Calculated properties

## Na2VSiO5 in P4/nmm
r²SCAN+U results
ΔHf: -2.62 eV atom⁻¹

## Li2NiAlO4 in P-1, double counting: following, kelvin: 600
PBEsol+DMFT at 600 K, paramagnetic results
DMFT band gap in the paramagnetic phase: 0.0 eV
largest long-lived local moment of the paramagnet along a single axis from dynamical mean-field theory: 1.0 μ_B
largest instantaneous local magnetic moment along one axis from DMFT: 1.34 μ_B

## CaFe2N2 in I41/amd
the learned potential PET-OMATPES, at its own relaxed structure and not DFT's results
relaxed volume (MLIP only): 13.77 A^3/atom
formation energy of the structure optimised solely with a machine-learnt potential: -0.169 eV atom⁻¹
ΔE_hull from MLFF-only structural relaxation: 284 meV atom⁻¹

## SmCrTeO6 in P-31c
HSE06 results
remark: 4f levels left out
theoretical lowest direct bandgap: 4.73 eV

## AlBN2 in P-4m2
GW (G0W0 from PBEsol) results
theoretical energy band gap: 4.59 eV

## AlB2-type titanium diboride in P6/mmm
GGA-PBEsol results
average DOS within approximately ±0.4 eV of the Fermi level: 0.131 states/eV per atom
Hill-averaged shear modulus GH: 271.4 GPa
VRH Young's modulus: 607.2 GPa
second-order elastic constant C11: 679.0 GPa
second-order elastic constant C12: 71.09 GPa
second-order elastic constant C13: 108.1 GPa
experiment: shear modulus 263 GPa (isotropic average), Young's modulus 529 GPa (ceramic), C11 690 GPa (hexagonal, single crystal, 298 K), C12 48 GPa (single crystal, dynamic resonance), C13 98.4 GPa (single crystal, 300 K, rectangular parallelepiped resonance)

## Rb2CaSnPo4 in I-42m
r²SCAN+rVV10 results
bulk modulus B: 17 GPa

## chromium(II) fluoride in P42/mmc
r²SCAN+U results
maximum local magnetic moment: 2.90 μ_B
saturation magnetization: 0.00 T
energy by which FM order is favored over the best competing order: -134 meV per magnetic atom
experiment: CrF2 (distorted rutile, P21/c): ordered moment 4 μB (for Cr)

## Ca2Fe2RuO8 in C2
r²SCAN results
ρ: 4.48 g/cm^3
atomisation energy per atom: 5.28 eV atom⁻¹

## WNbGeSi3 in P4mm
r²SCAN results
second-order elastic constant C33: 445.6 GPa
second-order elastic constant C44: 199.3 GPa
isotropic Poisson ratio (VRH): 0.171
longitudinal wave velocity of the polycrystalline aggregate: 7.050 km/s
speed of sound (shear waves, polycrystal): 4.441 km/s
ΘD (elastic): 598.5 K

## Ga2YN3 in I-4m2
GGA-PBEsol results
effective mass of electrons: 0.18 m0

## gamma-TiAl in P4/mmm
LDA results
in-plane ρ0 × λ (⊥ c): 7.861 10⁻¹⁶ Ω m²
c-axis resistivity–mean free path product: 10.57 10⁻¹⁶ Ω m²

## wurtzite magnesium selenide in P63mc
PET-OMAD-S (machine-learned potential) results
orientation-averaged phonon thermal conductivity at 300 K: 12.13 W/m·K
300 K lattice thermal conductivity (LTC) transverse to the c axis: 11.71 W/m·K
phonon thermal conductivity along the c-axis at 300 K: 12.98 W/m·K
isotopically pure lattice thermal conductivity κ_pure at 300 K, averaged over x, y and z: 12.75 W/m·K

## LaAgSb2 in P4/nmm, 4 GPa
PET-OMAD-S (machine-learned potential) results
Hill-averaged shear modulus GH: 36.61 GPa
VRH Young's modulus: 95.46 GPa
second-order elastic constant C11: 128.0 GPa
second-order elastic constant C12: 72.80 GPa
second-order elastic constant C13: 57.34 GPa
second-order elastic constant C33: 105.9 GPa

## lithium manganese phosphate in Cmcm, double counting: following, kelvin: 600
PBEsol+DMFT at 600 K results
spectral weight on magnetic ions normalised to the total at the poorer edge of the DMFT energy gap, assigned 0 if there is no gap or a broad band sets it: 0.0 %
mean persistent Mn moment (DMFT): 4.9 μ_B

## AlBAs2 in R3m, +1.6% (0001) biaxial strain, out-of-plane dimension fixed
GLLB-SC results
theoretical direct gap Eg,dir: 0.716 eV

## HfSiO4 in Cmcm
GGA-PBE results
magnetic moment: 0.00 μB per atom

## dibarium nitride in R-3m, +3% (0001) biaxial strain, out-of-plane dimension fixed
optB88-vdW results
minimum optical phonon frequency ω_min at the Γ point (imaginary modes negative): 62.37 cm-1

## cubic perovskite LaNiO3, double counting: following, kelvin: 600
PBEsol+DMFT at 600 K results
spectral weight on magnetic ions normalised to the total at the poorer edge of the DMFT energy gap, assigned 0 if there is no gap or a broad band sets it: 0.0 %

## Cs3Cu3Sb2 in R-3m
HSE06 results
theoretical energy band gap: 1.94 eV

## Zr3Ir in I-42m
GGA-PBE results
ρ: 9.28 g/cm^3
formation energy ΔEcp relative to the most competing phases: -26 meV atom⁻¹
atomisation energy per atom: 7.01 eV atom⁻¹
density of states at the Fermi level: 1.22 per eV per atom

## Ba4Ag3F11 in Immm
r²SCAN+rVV10 results
ρ: 5.97 g/cm^3
atomisation energy per atom: 4.58 eV atom⁻¹

## Sb2O3 in P-3c1
r²SCAN+rVV10 results
ΔHf: -1.31 eV atom⁻¹
experiment: Sb4O6 (senarmontite, cubic, Fd-3m): formation enthalpy -336.8 kcal/mol (298 K)

## YNiAl4 in Cmcm
LDA results
mean atomic volume: 16.4 A^3/atom

## BaCaSi in Pnma
r²SCAN+rVV10 results
ΔHf: -0.55 eV atom⁻¹

## barium oxide in P63/mmc, gap: G0W0
the Bethe-Salpeter equation (on r²SCAN's bands, from G0W0's gap) results
theoretical optical gap (first bright exciton, based on the G₀W₀ band gap): 3.75 eV

## Sc5FeGe2 in Cmcm
GGA-PBEsol results
ρ: 4.69 g/cm^3
density of states at the Fermi level: 0.91 per eV per atom

## fluorite-type platinum dialuminide
GGA-PBEsol results
second-order elastic constant C44: 46.93 GPa
isotropic Poisson ratio (VRH): 0.365
longitudinal wave velocity of the polycrystalline aggregate: 4.918 km/s
speed of sound (shear waves, polycrystal): 2.270 km/s
ΘD (elastic): 295.8 K

## IrCu in P-6m2
GGA-PBEsol results
minimum optical phonon frequency ω_min at the Γ point (imaginary modes negative): 108.0 cm-1
ab-plane electron-phonon resistivity at 300 K: 17.22 μΩ·cm
phonon-induced electrical resistivity in the c direction at 300 K: 29.79 μΩ·cm
electron-phonon coupling strength λ: 0.483
mean free path le of conduction electrons at 300 K: 3.715 nm

## hcp hafnium in P63/mmc
r²SCAN results
mean atomic volume: 22.4 A^3/atom
experiment: volume 22.35 Å³/atom (diffraction)

## Lu2AgCuTe4 in P2/m
r²SCAN+rVV10 results
remark: without LO-TO splitting
highest phonon wavenumber at q = 0 (without LO–TO splitting): 171 cm-1

## Zn4SeS3 in P-43m
PET-OMAD-S (machine-learned potential) results
ΔHf: -0.78 eV atom⁻¹